Computed values

[revPBE+D3] orthorhombic BaMgF₄ (Cmc2₁, #36): G_iso = 28.5 GPa, isotropic Young's modulus = 73.1 GPa, effective isotropic Poisson ratio = 0.280, elastic stiffness coefficient c11 = 123 GPa, elastic stiffness coefficient c12 = 32.0 GPa, elastic stiffness coefficient c13 = 59.4 GPa; vs lab value: shear modulus = 33.18 GPa (orthorhombic, 293 K, Hill average of measured single-crystal constants, ultrasonic pulse), Poisson's ratio = 0.269 (orthorhombic, 293 K, Hill average of measured single-crystal constants, ultrasonic pulse)
[PBE] ZrB12 (Fm-3m): G_iso = 206 GPa, isotropic Young's modulus = 477 GPa, effective isotropic Poisson ratio = 0.160, elastic stiffness coefficient c11 = 435 GPa, elastic stiffness coefficient c12 = 133 GPa, elastic stiffness coefficient c13 = 133 GPa; vs lab value: C11 = 443 GPa (low-temperature measurement), C12 = 129 GPa (low-temperature measurement)
[PBE0] cubic perovskite EuTiO₃: G_iso = 122 GPa, isotropic Young's modulus = 303 GPa, effective isotropic Poisson ratio = 0.243, elastic stiffness coefficient c11 = 361 GPa, elastic stiffness coefficient c12 = 115 GPa, elastic stiffness coefficient c13 = 115 GPa; vs lab value: Young's modulus = 280 GPa (from the resonant ultrasound elastic moduli of Li et al.), C11 = 307.2 GPa (cubic perovskite, single crystal, 288 K, resonant ultrasound spectroscopy), C12 = 107.1 GPa (at 288 K, by resonant ultrasound spectroscopy, on a single crystal)
[HSE06+D3] AlN: G_iso = 132 GPa, isotropic Young's modulus = 330 GPa, effective isotropic Poisson ratio = 0.252, elastic stiffness coefficient c11 = 418 GPa, elastic stiffness coefficient c12 = 151 GPa, elastic stiffness coefficient c13 = 119 GPa; vs lab value: shear modulus = 130.8 GPa, Young's modulus = 310 GPa (ceramic, 99.8% pure), Poisson's ratio = 0.234 (polycrystal, ultrasonic), C11 = 410.5 GPa (single crystal, 300 K), C12 = 148.5 GPa (single crystal, ultrasonic pulse-echo), C13 = 100 GPa (wurtzite, 300 K)
[B3LYP] CsCl-type LaAg: G_iso = 19.4 GPa, isotropic Young's modulus = 51.6 GPa, effective isotropic Poisson ratio = 0.326, elastic stiffness coefficient c11 = 72.8 GPa, elastic stiffness coefficient c12 = 37.8 GPa, elastic stiffness coefficient c13 = 37.8 GPa; vs lab value: C11 = 60.3 GPa (270 K, elastic constant measurement), C12 = 43.2 GPa (270 K, elastic constant measurement)
[rVV10] spinel ZnGa₂O₄ (Fd-3m, #227): G_iso = 75.7 GPa, isotropic Young's modulus = 197 GPa, effective isotropic Poisson ratio = 0.304, elastic stiffness coefficient c11 = 230 GPa, elastic stiffness coefficient c12 = 136 GPa, elastic stiffness coefficient c13 = 136 GPa; vs lab value: Young's modulus = 227 GPa (polycrystal)
[RPBE] cubic Be₂C (Fm-3m, #225): G_iso = 221 GPa, isotropic Young's modulus = 481 GPa, effective isotropic Poisson ratio = 0.0874, elastic stiffness coefficient c11 = 555 GPa, elastic stiffness coefficient c12 = 14.1 GPa, elastic stiffness coefficient c13 = 14.1 GPa; vs lab value: Young's modulus = 340 GPa (ceramic, sintered), Poisson's ratio = 0.1
[SCAN] orthorhombic Ca₂CuO₃ (Immm, #71): G_iso = 72.2 GPa, isotropic Young's modulus = 182 GPa, effective isotropic Poisson ratio = 0.262, elastic stiffness coefficient c11 = 194 GPa, elastic stiffness coefficient c12 = 39.5 GPa, elastic stiffness coefficient c13 = 50.6 GPa
[HSE06+D3] cubic HgTe (F-43m, #216): G_iso = 14.9 GPa, isotropic Young's modulus = 40.5 GPa, effective isotropic Poisson ratio = 0.359, elastic stiffness coefficient c11 = 58.9 GPa, elastic stiffness coefficient c12 = 42.5 GPa, elastic stiffness coefficient c13 = 42.5 GPa; vs lab value: shear modulus = 14.7 GPa, Young's modulus = 39.4 GPa (290 K, Hill average from single-crystal stiffnesses), Poisson's ratio = 0.344 (isotropic average of measured elastic constants), C11 = 54.8 GPa (zincblende, 290 K), C12 = 36.6 GPa (cubic)
[vdW-DF2] monoclinic CsH₂PO₄ (P2₁/m, #11): G_iso = 10.1 GPa, isotropic Young's modulus = 26.5 GPa, effective isotropic Poisson ratio = 0.312, elastic stiffness coefficient c11 = 70.6 GPa, elastic stiffness coefficient c12 = 13.7 GPa, elastic stiffness coefficient c13 = 10.8 GPa
[HSE06] szomolnokite (FeSO4·H2O) (C2/c): G_iso = 25.2 GPa, isotropic Young's modulus = 64.4 GPa, effective isotropic Poisson ratio = 0.276, elastic stiffness coefficient c11 = 117 GPa, elastic stiffness coefficient c12 = 55.6 GPa, elastic stiffness coefficient c13 = 29.4 GPa
[vdW-DF3-opt2] rocksalt YbTe: G_iso = 30.4 GPa, isotropic Young's modulus = 73.8 GPa, effective isotropic Poisson ratio = 0.213, elastic stiffness coefficient c11 = 118 GPa, elastic stiffness coefficient c12 = 5.4 GPa, elastic stiffness coefficient c13 = 5.4 GPa